Simulation summary

Q: What does DFT-PBEsol give for Na2O [Fm-3m]?
A: The lowest q = 0 optical phonon frequency ν_opt (minus sign if imaginary) is 238.3 cm^-1, the orientationally averaged electronic relative permittivity ε_r,∞ is 3.238, the average κ_L at 300 K is 8.084 W m-1 K-1, the average lattice thermal conductivity of the isotopically pure crystal at 300 K is 8.085 W m-1 K-1, the zero-frequency electronic refractive index (directional average) is 1.799 and the n_e − n_o is 0.000.

Task: estimate the DFT (r2SCAN) result for Eu2AlGe2 [P4/mbm].
Answer: compression modulus 58 GPa

Task: estimate the DFT-PBE result for Cu3Au-type Ag3Au.
Answer: atomic volume 18 A^3/atom

Task: estimate the PBE0@PBE result for ordered Ga0.5Al0.5N [R3m] (biaxial ε_∥ = -1.6%, (0001) plane).
Answer: theoretical E_g^dir 4.794 eV

Task: estimate the HSE06+D3 result for Na3SF [Pm-3m].
Answer: theoretical bandgap 4.0 eV

Q: What does DFT-PBEsol give for BaAlSi [P-6m2] (using the BaAlGe cell parameters) (remark: doubtful)?
A: The phonon-induced electrical resistivity parallel to the basal plane at 300 K is 56.27 μΩ-cm, the phonon resistivity ρ_ph parallel to c at T = 300 K is 208.1 μΩ-cm and the electron-phonon interaction constant lambda is 0.758.

Task: estimate the DFT-PBEsol result for diamond (C).
Answer: CBM effective mass 0.40 m₀
Experiment gives it an electron mass of 0.386 m_e (diamond, single crystal, conductivity, time-resolved cyclotron resonance).

Q: What does DFT-PBEsol give for ordered Sc0.5In0.5N [R3m] (uniaxial [11-20] strain of +0.75%)?
A: The theoretical E_g^dir is 1.301 eV.

Q: What does DFT (r2SCAN) give for LiCdAsS3 [Cc]?
A: The total magnetic moment per atom is 0.0 Bohr magnetons per atom.

Task: estimate the DFT (r2SCAN) result for K2Na2BaSb2 [R-3m].
Answer: total magnetic moment per atom 0.0 Bohr magnetons per atom

Q: What does MACE-MPA-0 (machine-learned potential) give for rocksalt LaTe (biaxial ε_∥ = -4.5%, (111) plane) (remark: without LO-TO splitting)?
A: The ω_max(Γ) is 147 cm^-1.

Task: estimate the DFT (r2SCAN) result for Pb2GaNbO6 [Cmc21].
Answer: total magnetic moment per atom 0.0 Bohr magnetons per atom

Q: What does DFT (r2SCAN) give for LiSrVO4 [Cc]?
A: The electronic part of the relative permittivity (ε_el) is 3.24.

Task: estimate the DFT-PBE result for CeIr2B2 [Fddd].
Answer: formation energy from the elements -0.7 eV/atom

Q: What does DFT (r2SCAN) give for SrHg [Fd-3m]?
A: The crystallographic density D_x is 8.62 g/cm^3, the E_hull (compound itself excluded from the hull) is 250 meV/atom, the E_coh per atom is 1.46 eV/atom and the D(E_F) is 0.06 per eV per atom.

Task: estimate the r²SCAN+rVV10 result for As2SeS2 [Cm].
Answer: crystallographic density D_x 3.63 g/cm^3 and E_coh per atom 3.12 eV/atom

Q: What does PET-OMAD-S (machine-learned potential) give for Y2Ga2AlInN6 [P1] (uniaxial [001] strain of -0.75%)?
A: The atomic volume is 14 A^3/atom.

Task: estimate the SevenNet-l3i5 (machine-learned potential) result for β-SnS [Cmcm] (remark: doubtful: it includes the strain energy of another functional's geometry).
Answer: formation energy from the elements -0.4 eV/atom
When SnS (Pnma) is measured, the formation enthalpy is -100 kJ/mol, or -0.52 eV per atom.

Q: What does DFT (r2SCAN) give for Lu2ScNiC4 [Immm]?
A: The crystallographic density D_x is 8.70 g/cm^3, the E_hull (compound itself excluded from the hull) is 57 meV/atom, the E_coh per atom is 6.43 eV/atom and the D(E_F) is 0.25 per eV per atom.

Q: What does DFT-PBEsol give for YAlN2 [P3m1] (biaxial ε_∥ = -1.5%, (0001) plane)?
A: The a is 3.410 Å, the lattice constant c is 5.520 Å, the crystallographic density D_x is 4.298 g/cm^3, the mean nearest-neighbour (NN) spacing is 1.972 Å, the shortest Al–neighbor distance in the first coordination shell is 1.861 Å and the longest Al–X distance (X = first-shell neighbor) is 2.034 Å.

Q: What does DFT (LDA) give for ordered Cs0.25Rb0.75Br [Pm-3m]?
A: The E_mix (ref. RbBr and CsBr, both Fm-3m) is 10.25 meV/atom.

Q: What does GW (G₀W₀@PBE) give for BN [F-43m] (at 4 GPa)?
A: The theoretical E_g^dir is 11.12 eV.
In experiments on BN (hexagonal (h-BN), P63/mmc), the smallest direct gap is 6.4 eV (film, 300 K, photocurrent spectroscopy).

Q: What does DFT-PBEsol give for Pd2B [Pnnm]?
A: The resistivity of a square wire of width 8 nm at 300 K is 17.6 μΩ-cm.

Q: What does PET-OMAD-S (machine-learned potential) give for Li3Ga2 [R-3m]?
A: The G_H is 30.53 GPa, the Young's modulus (Voigt–Reuss–Hill average) is 72.46 GPa, the stiffness matrix element C11 is 98.23 GPa, the stiffness matrix element C12 is 17.97 GPa, the stiffness matrix element C13 is 6.87 GPa and the stiffness matrix element C33 is 88.69 GPa.

Q: What does DFT (r2SCAN) give for Na2Li7As3 [P4/mmm]?
A: The atomic volume is 16 A^3/atom.

Q: What does PBEsol with the coupling to phonons give for Mg2IrH4 [C2/m]?
A: The Sommerfeld coefficient is 3.44 mJ/(mol K²).

Task: estimate the DFT (r2SCAN) result for ErNiSb2 [P4/nmm].
Answer: formation energy from the elements -0.7 eV/atom

Q: What does PET-MAD-S 1.6 (machine-learned potential) give for TiWN [P4/nmm] (remark: without LO-TO splitting)?
A: The ω_max(Γ) is 553 cm^-1.

Task: estimate the TASK result for Sn2(SO4)F2 [C2/c].
Answer: theoretical direct–fundamental bandgap difference (TASK) 0.17 eV

Task: estimate the DFT (r2SCAN) result for BeCrO4 [I-4].
Answer: crystallographic density D_x 2.33 g/cm^3 and E_coh per atom 5.22 eV/atom

Task: estimate the r²SCAN+rVV10 result for BaMo3As3 [P63/m].
Answer: atomic volume 22 A^3/atom

Q: What does DFT (r2SCAN) give for MnPS3 [C2/m]?
A: The crystallographic density D_x is 2.81 g/cm^3, the E_hull (compound itself excluded from the hull) is -80 meV/atom and the E_coh per atom is 3.76 eV/atom.